When tetragonal barium tungsten oxide (at 6 GPa) is calculated with r2SCAN, the lowest optical phonon frequency at Γ (imaginary shown as negative) is 57.88 cm⁻¹, the average ε∞ is 3.472, the directionally averaged long-wavelength refractive index is 1.863 and the ne − no is 0.005. In experiments on BaWO4 (I41/a) at ambient pressure, the refractive index is 1.84.